Simulation summary

PBEsol on HSE06 bands with spin–orbit coupling run on GaAl2PAs2 (I-4m2) finished: direction-averaged μ_e at room temperature = 363.8 cm² V⁻¹ s⁻¹, μ_e,ab (300 K) = 329.3 cm² V⁻¹ s⁻¹, electron mobility along the c axis at room temperature = 432.8 cm² V⁻¹ s⁻¹, mean electron mobility in the plane of strain at room temperature = 329.3 cm² V⁻¹ s⁻¹, out-of-plane component of the electron mobility μ_n under in-plane strain (300 K) = 432.8 cm² V⁻¹ s⁻¹, Tr(μ_h)/3 at room temperature = 246.0 cm² V⁻¹ s⁻¹
PBEsol on HSE06 bands with spin–orbit coupling run on CuAu-ordered Ga0.5Al0.5N finished: direction-averaged μ_e at room temperature = 1102 cm² V⁻¹ s⁻¹, μ_e,ab (300 K) = 1180 cm² V⁻¹ s⁻¹, electron mobility along the c axis at room temperature = 945.8 cm² V⁻¹ s⁻¹, Tr(μ_h)/3 at room temperature = 69.30 cm² V⁻¹ s⁻¹, basal-plane hole mobility at room temperature = 73.76 cm² V⁻¹ s⁻¹, μ_h (∥ c, 300 K) = 60.36 cm² V⁻¹ s⁻¹; vs expt.: Ga0.5Al0.5N (alloy, P63mc): electron mobility 74 cm²/(V s) (film, 4.4e+18 carriers per cm³, n-type, Si-In co-doped); Ga0.5Al0.5N (alloy, wurtzite, P63mc): hole mobility 2.7 cm²/(V s) (film, 2.2e+17 carriers per cm³, p-type, Mg-doped, on AlN/sapphire template)
PBEsol on HSE06 bands with spin–orbit coupling run on ScGaAl2N4 (Pm), at 4 GPa finished: direction-averaged μ_e at room temperature = 496.6 cm² V⁻¹ s⁻¹
PBEsol on HSE06 bands with spin–orbit coupling run on r-BN (R3m), P = 1 GPa finished: direction-averaged μ_e at room temperature = 273.8 cm² V⁻¹ s⁻¹, μ_e,ab (300 K) = 321.8 cm² V⁻¹ s⁻¹, electron mobility along the c axis at room temperature = 177.7 cm² V⁻¹ s⁻¹, Tr(μ_h)/3 at room temperature = 140.2 cm² V⁻¹ s⁻¹, basal-plane hole mobility at room temperature = 194.7 cm² V⁻¹ s⁻¹, μ_h (∥ c, 300 K) = 31.32 cm² V⁻¹ s⁻¹; vs expt.: BN (F-43m) at ambient pressure: electron mobility 825 cm²/(V s) (295 K, Hall mobility, Hall effect); BN (cubic, F-43m): hole mobility 500 cm²/(V s) (300 K, p-type, acceptor concentration 5e18 cm-3), hole mobility 500 cm²/(V s) (5e+18 carriers per cm³, Hall mobility, p-type); BN (zincblende, F-43m): electron mobility 200 cm²/(V s) (n-type, highest achieved, donor density 6e16 cm-3)
PBEsol on HSE06 bands with spin–orbit coupling run on ordered Sc0.5In0.5N (P-4m2), -1.5% axial strain in the [001] direction finished: direction-averaged μ_e at room temperature = 706.3 cm² V⁻¹ s⁻¹, μ_e along the stress axis at room temperature = 565.8 cm² V⁻¹ s⁻¹, average μ_e perpendicular to the stress direction at room temperature = 776.5 cm² V⁻¹ s⁻¹, Tr(μ_h)/3 at room temperature = 44.01 cm² V⁻¹ s⁻¹, hole mobility parallel to the applied stress at room temperature = 49.67 cm² V⁻¹ s⁻¹, mean transverse hole mobility μ_h (⊥ loading axis, T = 300 K) = 41.17 cm² V⁻¹ s⁻¹